First-principles data

r2SCAN gives Fe2NiGa (F-43m) a largest local moment of 2.86 μ_B, a magnetisation μ0M of 1.32 T, a magnitude of the spin polarization at the Fermi level of 11 % and a min(E_non-FM) − EFM of 101 meV per magnetic atom. In experiments on it, the saturation moment per atom is 1.222 μB (inverse Heusler, Hg2CuTi type, SQUID magnetometry).

LDA gives S₂Se₂TaW (P6̄m2) a D(E) averaged from about 0.2 eV below to about 0.2 eV above EF of 0.442 states/eV per atom.

SevenNet-l3i5 (machine-learned potential) gives AlIn₃O₆ (R3) ((112̄0) plane strained biaxially by -0.8%) a mean atomic volume of 12 Å3/atom.

r2SCAN gives RaSrLuTaO6 (I-4) a ΔEf of -3.4 eV/atom.

r2SCAN gives UPt2Sn2 (P4/nmm) a net magnetization of 0.0 μB per atom.

r2SCAN gives KNa₂Nb₂O₄ (R3̄m) a volumetric mass density of 4.63 g/cm^3, an energy of cohesion of 5.10 eV/atom and a density of states at the Fermi energy of 0.039 per eV per atom.

PBE0@PBE gives KLiS (P4/nmm) a calculated smallest valence-to-conduction band gap at the same k-point of 5.030 eV.

PBEsol predicts that kotulskite (PdTe) (P63/mmc) (remark: doubtful) has a Drude ħω_p (ab-plane component) of 5.441 eV.

GLLB-SC gives cubic Li₃Sb ([110] axis strained uniaxially by -1.6%) (remark: doubtful: the result may have an error that comes from the set-up or the analysis) an electron band mass of 0.36 m_0.

PBE predicts that B₂LuRh₃ (P6/mmm) has a mean atomic volume of 13 Å3/atom.

PBEsol with the coupling to phonons predicts that C₆Ca (P6/mmm) has an electronic heat capacity coefficient γel of 7.73 mJ/(mol K²).

PBEsol gives CoCuGa₂ (Fm3̄m) (using the CoCuAl₂ cell parameters) a wavenumber of the lowest-lying optical phonon at the Brillouin zone centre (negative if imaginary) of 140.3 cm⁻¹.

r2SCAN+rVV10 gives Ni2In-type CoMnSi a volumetric mass density of 6.84 g/cm^3, an E_hull (compound itself excluded from the hull) of 85 meV per atom, an energy of cohesion of 4.82 eV/atom and a density of states at the Fermi energy of 0.41 per eV per atom.

PBEsol, from the Fermi surface predicts that TiNiP (Pnma) has a ⟨ωp⟩ of 2.14 eV.

PBE0@PBE predicts that Cs3BrCl2 (P-3m1) has a calculated band gap of 7.1 eV.

HSE06 predicts that CaGa₂S₄ (Fddd) has a calculated band gap of 4.0 eV. When CaGa2S4 (Fddd) is measured, the band gap is 4.2 eV (orthorhombic).

r2SCAN gives Ba₂OSb₂Sr₂ (I4/mmm) a mean atomic volume of 33 Å3/atom.

Boltzmann equation in r2SCAN+rVV10 gives CdCl₄Na₂ (Pbam) (temperature: 300) a direction-averaged lattice contribution to the thermal conductivity at 300 K from Boltzmann transport theory at the r2SCAN level of 1.12 W/m·K.

r2SCAN+rVV10 gives PbTe₂Tl₂ (Cm) a mean atomic volume of 34 Å3/atom.

r2SCAN+U gives FeMo₂O₈Rb (P3̄) a calculated smallest direct band-gap energy Eg,dir of 2.98 eV.

r2SCAN+U gives CrO₃Ti (Pnma) a net magnetization of 0.0 μB per atom.

PBE0@PBE gives perovskite KO₃Ta ((001) plane strained biaxially by -1.2%) a calculated band gap of 4.6 eV. Experiment gives unstrained KO3Ta (cubic perovskite, Pm-3m) a band gap of 3.57 eV (electroreflectance).

r2SCAN gives MnSe (P3̄m1) a volumetric mass density of 4.38 g/cm^3, an E_hull (compound itself excluded from the hull) of 42 meV per atom and an energy of cohesion of 3.78 eV/atom. Measurements on MnSe (Fm-3m) find a density of 5.55 g/cm³ (288 K). Measurements on MnSe (α, Fm-3m) find a cohesive energy of 697.5 kJ/mol, or 3.615 eV per atom (298 K, mass spectrometry).

r2SCAN+U gives CoF₆Tl (P1̄) a largest local moment of 3.13 μ_B, a magnetisation μ0M of 0.00 T and a min(E_non-FM) − EFM of -7 meV per magnetic atom.